PET-OMAD-S (machine-learned potential) gives Be2Si2P3Sb (space group C2) an energy of formation of -0.23 eV per atom. HSE06 gives rhombohedral Th3CmO8 (space group No. 166) a computed band gap of 0.32 eV. r²SCAN+rVV10 predicts that Zr3AlC2 MAX phase has a ratio of the second-greatest to the greatest of the three principal plasma energies of 1, a share of sunlight that a flat surface absorbs of 50 %, a transmittance of daylight through a film 10 nm thick of 29 %, a plasmonic quality −ε1/ε2 at 633 nm of 0.00, a reflectance at 633 nm of 45 % and a contrast of the reflectance between polarisations at 633 nm of 12 points. r²SCAN+rVV10 gives triclinic C4H10N14O3 (space group No. 2) an energy above hull of 462 meV/atom, a cohesive energy of 4.15 eV/atom and a density of 1.82 g/cm³. r²SCAN + spin-orbit coupling gives monoclinic Bi2MnF8 (space group No. 12) a magnetic anisotropy constant of 0.088 MJ/m³ and a magnetic anisotropy energy of 0.074 meV per magnetic atom. HSE06 gives monoclinic FeBAs2O6 (space group No. 15) a computed layer band gap of 3.38 eV. r²SCAN+rVV10 predicts that PbSe3 (space group P21/m) has a mean Bader charge (Pb) of 0.88 e and a mean Bader charge (Se) of -0.29 e. r²SCAN gives orthorhombic Sr2CaIr (space group No. 62) a mean Bader charge (Sr) of 1.08 e, a mean Bader charge (Ca) of 0.86 e and a mean Bader charge (Ir) of -3.03 e. r²SCAN+rVV10 predicts that Rb2MnTe2 (space group Ibam) has an electrons per atom (filled shells, Rb 4p) of 6.0, a band centre from the valence band top (filled shells, Rb 4p) of -11.07 eV, an electrons per atom (filled shells, Mn 3d) of 5.4, a band centre from the valence band top (filled shells, Mn 3d) of -2.54 eV, an electrons per atom (filled shells, Te 5s) of 1.8 and a band centre from the valence band top (filled shells, Te 5s) of -9.81 eV. r²SCAN gives orthorhombic TaIrAl (space group No. 63) a bulk modulus of 244 GPa. r²SCAN gives monoclinic Ba6Pd3Au (space group No. 11) a bulk modulus of 21 GPa. r²SCAN predicts that Ca2La2Mg3 (space group Cmmm) has a volume of 34.1 Å³ per atom. r²SCAN predicts that V10Ge3Si3 (space group Fmm2) has an energy of formation of -0.50 eV per atom. As measured, unstrained CdSe (P63mc) has a volume of 28.05 Å³/atom (diffraction). AM05 predicts that B1 CdSe (-1.5% strain applied along the [001] axis) has a volume of 22.4 Å³ per atom. In experiments on KGdW2O8 (C2/c), the refractive index is 2.02 (at 800 nm). r²SCAN shifted to the HSE06 gap gives KGdW2O8 (space group C2/c) a refractive index at 589 nm (at 61° from c) of 2.08, a refractive index at 589 nm (at 20° from a) of 2.12 and a refractive index at 589 nm (along b) of 2.12. HSE06 predicts that tetragonal HfNi2Si2 (space group No. 139) (-1.5% strain applied along the [100] axis) has a computed band gap of 0.00 eV. r²SCAN predicts that cubic MnAu2Ga (space group No. 225) (+2.4% strain applied along the [110] axis) has a lowest optical phonon at the zone centre (negative if imaginary) of 69.50 cm⁻¹. r²SCAN gives Ti2Ir3In (space group P4/mmm) a plasma frequency of 4.16 eV, a rms Fermi velocity of 4.40 ×10⁵ m/s, a resistivity times mean free path of 14.4 ×10⁻¹⁶ Ω m², a lowest plasma frequency of 4.01 eV, a highest plasma frequency of 4.43 eV and a resistivity times mean free path along best axis of 13.3 ×10⁻¹⁶ Ω m². r²SCAN predicts that orthorhombic Ca2CuO3 (space group No. 71) has a net moment of 0.00 μB per atom. PBEsol gives Sc4Cu3Pd (space group Cmmm) an energy of formation of -0.44 eV per atom. r²SCAN predicts that orthorhombic LaNiGa (space group No. 62) has a mean Bader basin volume (La) of 22.0 Å³, a mean Bader basin volume (Ni) of 17.4 Å³ and a mean Bader basin volume (Ga) of 19.3 Å³. r²SCAN gives tetragonal ScInBiO2 (space group No. 107) a density of states within about 0.2 eV of the Fermi level of 0.193 states/eV per atom. r²SCAN+rVV10 with HSE06 band edges predicts that the Fm-3m GeTe (100)/I41/amd ScVO4 (110) heterointerface has a valence offset (film less substrate) of 3.78 eV and a conduction offset (film less substrate) of -0.0770 eV. r²SCAN+rVV10 predicts that monoclinic CsTlI4 (space group No. 14) has a density of 5.09 g/cm³, an energy above competing phases of 24 meV/atom and a cohesive energy of 2.34 eV/atom.